DFT-r2SCAN run on V6Rh5Ir in C2/m finished: magnetisation = 0.12 T, spin polarisation at Fermi level = -2 %
DFT-r2SCAN run on NiRh3 in I4/mmm finished: volume = 13.1 Å³ per atom
DFT-r2SCAN run on BaS2 in Immm, +3.6% biaxial strain in the (010) plane finished: lowest optical phonon at the zone centre (negative if imaginary) = 98.89 cm⁻¹
DFT-r2SCAN run on WMoRuIr in Pmmm finished: shear modulus = 162 GPa, Young's modulus = 417 GPa, Poisson ratio = 0.29, density = 16.2 g/cm³, hydrostatic bulk modulus = 329 GPa, universal anisotropy index = 0.82
HSEsol run on cubic MnV2O4 finished: spin moment of Mn = 3.98 μB, spin moment of V = 1.53 μB [measured: ordered moment 4.2 μB (for Mn, roughly, at 5 K, by neutron diffraction, on a powder), ordered moment 1.3 μB (for V, roughly, at 5 K, by neutron diffraction, on a powder)]
r2SCAN+rVV10 run on Ti4CrCN4 in R3m, point defect Hf(Ti) (site 2 of 4), site fraction 1/16 (remark: doubtful: it includes the strain energy of another functional's geometry) finished: substitution energy = 0.37 eV
time-dependent r2SCAN run on NaC6 in P6/mmm finished: main peak of electron energy loss by TDDFT = 23.7 eV
MACE-MPA-0+D3(BJ) (machine-learned potential) run on ordered In0.5Ga0.5Se in P3m1 finished: elastic constant C44 = 11.66 GPa, Poisson's ratio (Hill average) = 0.253